Simulation summary

According to G₀W₀@r2SCAN, Zr5Si3N (space group P63/mcm) has a τ_e at 2 eV (G₀W₀) of 8.1 fs, a G0W0 electron inelastic mean free path at 2 eV of 2.9 nm, a G0W0 electron inelastic mean free path at 5 eV of 0.5 nm, a hot-hole lifetime at 2 eV (G0W0) of 6.9 fs and a hot-hole inelastic mean free path λ_h at 2 eV from one-shot GW of 1.3 nm. According to r2SCAN shifted to the HSE06 gap, KBa2Ta3O10 (space group P4/mmm) has a n_⊥c (λ = 589 nm) of 2.00 and a refractive index n_c at 589 nm of 2.04. According to r2SCAN+U shifted to the HSE06 gap, AlMoF6 (space group Fm-3m) has a direct absorption edge (α = 10 μm⁻¹) of 8.08 eV, an α_dir(589 nm) of 0.00 per μm and an ideal PCE at 0.5 μm absorber thickness (direct transitions only) of 0.0 %. According to r²SCAN, Sc3Ir2Cu (space group Cmmm) has a lattice parameter a of 4.595 Å, a unit cell dimension b of 13.81 Å, a cell length c of 3.158 Å, a ρ of 9.661 g/cm³ and an avg. NN distance r_NN of 2.783 Å. At the GGA-PBEsol level, VFeAu (space group P4/nmm, #129) shows a ρ of 12.39 g/cm³, a ΔE vs. competing phases of 54 meV atom⁻¹ and a N(E_F) of 0.68 per eV per atom. At the HSE level, TaHfW2 (space group Fm-3m, #225) (same cell size and shape as TaNbW2) shows a computed E_g of 0.00 eV. At the r²SCAN level, Y2ZrZn6 (space group P6/mmm, #191) shows an electric field gradient V_zz at Zn of 6.91 ×10²¹ V/m², a zinc electric field gradient (EFG) asymmetry parameter of 0.09, an absolute value of the nuclear quadrupole coupling constant of zinc of 20.4 MHz and a highest NQR transition frequency for Zn of 6.11 MHz. At the GGA-PBEsol level, Mg2HgZn3Te6 (space group P3m1, #156) shows a lowest Γ-point phonon frequency excluding acoustic modes (imaginary reported as negative) of 18.78 cm⁻¹. According to r²SCAN, Tl2Rh2SnS6 (space group P-31m, #162) has an electron density-of-states effective mass of 0.56 m_e, an effective density of states in the conduction band at 300 K of 1.1e+19 cm^-3, an energy separation to the next conduction band of 1.09 eV, an effective mass of holes of 0.85 m_e, a hole DOS mass m_dh of 2.5 m_e and a N_v at 300 K of 9.9e+19 cm^-3. At the r²SCAN level, La2MgAg3Ga4 (space group P-4m2) shows a mean Bader basin volume V_Bader of La of 23.9 Å³, a mean Bader basin volume V_Bader of Mg of 7.2 Å³, a mean Bader basin volume V_Bader of Ag of 23.8 Å³ and a mean Bader basin volume V_Bader of Ga of 22.2 Å³. At the r2SCAN with HSE06 band edges level, Mg on Na's site in NaYRuH6 (space group F-43m) (in the growth that favours it most) shows a defect formation energy ΔH_D,q (q = +1, E_F = E_V) of -2.63 eV and a defect formation energy ΔH_D,q (q = 0, E_F = E_V) of 1.25 eV. At the HSE level, FrTiBr3 (space group C2/m, #12) shows a computed smallest valence-to-conduction band separation at the same k-point of 2.36 eV and a computed band gap with SOC of 2.32 eV. At the r²SCAN level, La2Rh2In (space group P4/mbm, #127) shows an interband ε_2 at 3 eV of 13 and an interband ε_2 at 5 eV of 7.2. At the r2SCAN with spin–orbit coupling level, Ag2In2SiSe6 (space group Cc, #9) (remark: The undoped crystal's own electrons and holes change the coefficient by 10 μV/K or more up to 10¹⁸ per cm³ at 900 K, and the second set's often at heavier doping and lower temperature too. Those values hang on the gap, and on giving electrons and holes the same relaxation time. r2SCAN usually makes a gap too narrow. HSE06 gives these bands a gap of 1.41 eV) shows a thermopower S (undoped, best-conducting direction, 600 K) of -618 μV K⁻¹, a thermopower S (undoped, best-conducting direction, 900 K) of -459 μV K⁻¹, an intrinsic S at T = 600 K along the principal axis with the second-largest σ of -520 μV K⁻¹, an intrinsic S at T = 900 K along the principal axis with the second-largest σ of -446 μV K⁻¹, a Seebeck coefficient S of the undoped material at 600 K along the principal axis of lowest conductivity of -670 μV K⁻¹ and a Seebeck coefficient S of the undoped material at 900 K along the principal axis of lowest conductivity of -376 μV K⁻¹. At the r²SCAN level, potassium tetrafluoroargentate (space group I4/mcm, #140) shows a computed E_g of 2.19 eV. At the r²SCAN level, Pd3Au4Bi (space group I4/mmm) shows a density of states at the Fermi level with spin-orbit coupling of 0.37 per eV per atom. According to r²SCAN, the (10-10) surface of WTeO6 (space group R-3) (ending in 2 O over WTeO2, from the bulk band edges) has a surface ionisation energy of 9.41 eV. According to r2SCAN+rVV10, Pb2CdO2Cl2 (space group C2/m, #12) has an absolute value of the nuclear quadrupole coupling constant of oxygen of 0.810 MHz, a highest NQR transition frequency for O of 0.225 MHz, an electric field gradient V_zz at Cl of -2.09 ×10²¹ V/m², a chlorine electric field gradient (EFG) asymmetry parameter of 0.83, an absolute value of the nuclear quadrupole coupling constant of chlorine of 4.13 MHz and a highest NQR transition frequency for Cl of 2.29 MHz. At the SevenNet-l3i5 (machine-learned potential) level, bismuth vanadium tetraoxide (space group C2/m, #12) shows a volume of 17.0 Å³/atom. In the lab, BiVO4 (Pbcn) shows a volume of 13.46 Å³/atom (diffraction). At the HSE level, Ag6VF12 (space group R-3, #148) (remark: HSE06 closes the semilocal gap, though in our runs on magnetic salts it nearly always widened so narrow a gap, so its electrons may have settled in another state) shows a computed E_g of 0.00 eV. According to r2SCAN with spin–orbit coupling, KCaBe2(BO3)2F (space group P-31c) has a SOC-corrected r2SCAN band gap of 5.88 eV. According to r2SCAN+rVV10, an IrSb3(110)/CaZn2P2(10-11) junction has a shortest distance across the interface of 2.29 Å. At the r²SCAN level, Ag2AlBO4 (space group I-4, #82) shows a distance to the convex hull of 71 meV atom⁻¹, a cohesive energy E_c of 5.22 eV atom⁻¹ and a ρ of 6.07 g/cm³. According to HSE, RuPt2 (space group P-3m1) has a lowest Γ-point phonon frequency excluding acoustic modes (imaginary reported as negative) of 78.04 cm⁻¹.